Task: estimate the r²SCAN+U result for CuMnSc2O5 (P-6m2).
Answer: volume 12.0 Å³ per atom

Q: What does LDA give for HfPt$_{2}$S$_{6}$ (P$\bar{3}$1m)?
A: The volume is 19.6 Å³ per atom.

Q: What does PET-OMat-S (machine-learned potential) give for GaPt$_{2}$Zr$_{2}$ (C2/c)?
A: The volume is 18.2 Å³ per atom.

Q: What does r²SCAN give for Au$_{8}$CuZn$_{2}$ (C2/m)?
A: The volume is 16.4 Å³ per atom.

Q: What does r²SCAN give for Na$_{2}$O$_{4}$TiZn (I$\bar{4}$)?
A: The volume is 13.6 Å³ per atom.

Task: estimate the r²SCAN+rVV10 result for C$_{16}$H$_{21}$BrO (P2$_{1}$).
Answer: volume 9.0 Å³ per atom

Q: What does r²SCAN+rVV10 give for Se$_{4}$Sn$_{2}$TaTe$_{2}$ (P3m1)?
A: The volume is 27.1 Å³ per atom.

Q: What does r²SCAN give for Ag$_{6}$AuPt (P4/mmm)?
A: The volume is 16.9 Å³ per atom.

Q: What does mBEEF give for ScGa2AlN4 (Cmmm) (+2% biaxial strain in the (010) plane)?
A: The volume is 9.8 Å³ per atom.

Task: estimate the r²SCAN+rVV10 result for HgI$_{6}$Pa (C2/m).
Answer: volume 41.4 Å³ per atom

Task: estimate the PBEsol result for Ba$_{2}$BiO$_{6}$Sn (Fm$\bar{3}$m).
Answer: volume 15.3 Å³ per atom

Q: What does PBEsol give for Ga$_{2}$GdIr$_{2}$ (I4/mmm) (ε_[001] = -2%, uniaxial)?
A: The volume is 17.5 Å³ per atom.

Q: What does r²SCAN give for ScRuAs (Ima2)?
A: The volume is 16.1 Å³ per atom.

Task: estimate the r²SCAN result for CuNb$_{3}$ (P4/nmm).
Answer: volume 16.6 Å³ per atom

Q: What does r²SCAN+rVV10 give for CeGeI$_{2}$La (P3m1)?
A: The volume is 37.0 Å³ per atom.

Q: What does r²SCAN+U give for Na2CoU2(C2O4)6·4H2O (P-1)?
A: The volume is 11.0 Å³ per atom.

Q: What does r²SCAN+rVV10 give for FeTaSe2 (P21/c)?
A: The volume is 20.1 Å³ per atom.

Task: estimate the SevenNet-0 (machine-learned potential) result for Al$_{2}$As$_{6}$Ga$_{3}$Tl (P3m1).
Answer: volume 25.2 Å³ per atom

Q: What does r²SCAN give for AsTiZr (I4/mmm) (5 GPa)?
A: The volume is 17.1 Å³ per atom.

Q: What does PET-OMAD-S (machine-learned potential) give for CsRbS (P63/mmc)?
A: The volume is 33.7 Å³ per atom.

Task: estimate the PBEsol result for Mg$_{2}$Mo$_{3}$O$_{8}$ (C2/m).
Answer: volume 10.8 Å³ per atom
Experimentally, Mg2Mo3O8 (P63mc) has a volume of 10.93 Å³/atom (293 K, diffraction).

Q: What does r²SCAN give for GdHgLiPb (F$\bar{4}$3m)?
A: The volume is 24.5 Å³ per atom.

Q: What does r²SCAN give for Cu$_{3}$NiSb$_{4}$Sr$_{2}$ (P$\bar{4}$m2)?
A: The volume is 22.0 Å³ per atom.

Q: What does SevenNet-0 (machine-learned potential) give for VW$_{3}$ (I4/mmm)?
A: The volume is 15.5 Å³ per atom.

Task: estimate the r²SCAN result for Cs$_{2}$O$_{5}$PuRb (Immm).
Answer: volume 21.3 Å³ per atom

Q: What does r²SCAN+rVV10 give for Ba$_{8}$PdRh$_{3}$ (R$\bar{3}$m)?
A: The volume is 41.5 Å³ per atom.

Task: estimate the r²SCAN+U result for O$_{10}$TaV$_{3}$ (P1).
Answer: volume 10.7 Å³ per atom

Task: estimate the r²SCAN result for Fe2Ni3Rh4 (C2/m).
Answer: volume 12.6 Å³ per atom

Q: What does r²SCAN give for Cu$_{4}$LaSi$_{4}$Y (Cmmm)?
A: The volume is 16.3 Å³ per atom.

Q: What does r²SCAN+D3(BJ)-ATM give for BaLi$_{2}$Na$_{2}$P$_{2}$ (R$\bar{3}$m)?
A: The volume is 21.9 Å³ per atom.

Q: What does r²SCAN give for InMgNY$_{2}$ (P4/mmm)?
A: The volume is 20.4 Å³ per atom.

Q: What does r²SCAN give for MoN$_{3}$Ra (C2/m)?
A: The volume is 17.5 Å³ per atom.